DFT results

With DFT (PBEsol), we obtain for ZrTa3C4 in Pmmm (remark: without LO-TO splitting) an ω_max(Γ) of 674 cm^-1.

Calculations on Bi2AlReO8 in Pm with DFT (r2SCAN) (remark: without LO-TO splitting) yield an ω_max(Γ) of 994 cm^-1.

Experiment gives CsLiMoO4 (F-43m) a highest zone-centre phonon of 925 cm⁻¹ (single crystal, stimulated Raman scattering). Calculations on caesium lithium molybdate in Cm with r2SCAN+rVV10 (remark: without LO-TO splitting) yield an ω_max(Γ) of 945 cm^-1.

With DFT (r2SCAN), we obtain for WMo2Te2O15 in P1 (remark: without LO-TO splitting) an ω_max(Γ) of 1021 cm^-1.

Calculations on AuGa2 in Fm-3m (-2.4% uniaxial strain along [001]) with DFT (r2SCAN) (remark: without LO-TO splitting) yield an ω_max(Γ) of 152 cm^-1.

Calculations on B2 ScAg in Pm3̄m with DFT (r2SCAN) (remark: without LO-TO splitting) yield an ω_max(Γ) of 165 cm^-1.

In experiments on Li2CO3 (C2/c), the highest zone-centre phonon is 1468 cm⁻¹ (powder, ATR infrared spectroscopy). Calculations on Li2CO3 in Cmc21 with DFT (r2SCAN) (remark: without LO-TO splitting) yield an ω_max(Γ) of 1496 cm^-1.

With DFT-LDA, we obtain for NbRuSi in F4̄3m (remark: without LO-TO splitting) an ω_max(Γ) of 272 cm^-1.

With DFT (PBEsol), we obtain for palladium ditelluride in P3̄m1 (+2.4% equibiaxial strain in (0001), other strain components zero) (remark: without LO-TO splitting) an ω_max(Γ) of 172 cm^-1.

With DFT (PBE), we obtain for AlB2N2P in P3m1 (remark: without LO-TO splitting) an ω_max(Γ) of 1033 cm^-1.

Calculations on Ga2AlP2As in P3m1 with MACE-MPA-0 (machine-learned potential) (remark: without LO-TO splitting) yield an ω_max(Γ) of 411 cm^-1.

Calculations on MgSc₂O₄ in R3m with DFT (r2SCAN) (remark: without LO-TO splitting) yield an ω_max(Γ) of 681 cm^-1.

With hybrid DFT (HSE06), we obtain for Rb2C2O4 in Pbam (remark: without LO-TO splitting) an ω_max(Γ) of 1695 cm^-1.

With PET-OMat-S (machine-learned potential), we obtain for Ti2VC2N in I4mm (remark: without LO-TO splitting) an ω_max(Γ) of 656 cm^-1.

With PET-OMAD-S (machine-learned potential), we obtain for GaBNP in P3m1 (remark: without LO-TO splitting) an ω_max(Γ) of 857 cm^-1.

In the lab, In3P2Sb (alloy, F-43m) shows a highest zone-centre phonon of 295 cm⁻¹ (film, room-temperature Raman scattering). Calculations on In3P2Sb in I-4m2 with PET-OMAD-S (machine-learned potential) (remark: without LO-TO splitting) yield an ω_max(Γ) of 298 cm^-1.

Calculations on WVC₂ in P6̄m2 with DFT (r2SCAN) (remark: without LO-TO splitting) yield an ω_max(Γ) of 734 cm^-1.

With DFT (PBEsol), we obtain for magnesium germanium nitride in R3m (remark: without LO-TO splitting) an ω_max(Γ) of 825 cm^-1.

With DFT (PBE), we obtain for a sheet of SnBi2Te4 (remark: without LO-TO splitting) an ω_max(Γ) of 140 cm^-1.

Calculations on CsLuO₂ in R3m with DFT (r2SCAN) (remark: without LO-TO splitting) yield an ω_max(Γ) of 482 cm^-1.

Calculations on Cs2TeI6 in Fm-3m (at 2 GPa) with MACE-MPA-0 (machine-learned potential) (remark: without LO-TO splitting) yield an ω_max(Γ) of 152 cm^-1.

In experiments on unstrained BP (zinc blende, F-43m), the highest zone-centre phonon is 794 cm⁻¹ (300 K, Raman scattering). With GFN1-xTB (tight binding), we obtain for wurtzite boron monophosphide ((0001)-plane biaxial strain: +1%) (remark: without LO-TO splitting) an ω_max(Γ) of 777 cm^-1.

With DFT (r2SCAN), we obtain for LiAg in Pm-3m (on the lattice of MgAg) (remark: without LO-TO splitting) an ω_max(Γ) of 254 cm^-1.

With DFT (PBEsol), we obtain for β′-CuZn ((111)-plane biaxial strain: +1%) (remark: without LO-TO splitting) an ω_max(Γ) of 214 cm^-1.

With DFT (PBEsol), we obtain for Na₃SbSeS₃ in R3m (remark: without LO-TO splitting) an ω_max(Γ) of 367 cm^-1.

With r2SCAN+rVV10, we obtain for TaO₂(ClO₂) in P2₁ (remark: without LO-TO splitting) an ω_max(Γ) of 826 cm^-1.

With DFT (PBE), we obtain for NiAs-type palladium monotelluride (remark: without LO-TO splitting) an ω_max(Γ) of 164 cm^-1.

Calculations on Be(N₃)Br in P2/c with r2SCAN+rVV10 (remark: without LO-TO splitting) yield an ω_max(Γ) of 2419 cm^-1.

Calculations on AgCu₂In in P6̄m2 with PET-OMat-S (machine-learned potential) (remark: without LO-TO splitting) yield an ω_max(Γ) of 246 cm^-1.

With PET-OMAD-S (machine-learned potential), we obtain for TiPtSi in Pnma (remark: without LO-TO splitting) an ω_max(Γ) of 436 cm^-1.

Measurements on KBr (Fm-3m) find a highest zone-centre phonon of 115 cm⁻¹ (film, far-infrared transmission). With DFT (PBE), we obtain for rock-salt potassium bromide (pressure: 3 GPa) (remark: without LO-TO splitting) an ω_max(Γ) of 142 cm^-1.

Calculations on ruthenium monoaluminide in Pm3̄m (constrained to the RuSi lattice) with DFT (PBEsol) (remark: without LO-TO splitting) yield an ω_max(Γ) of 364 cm^-1.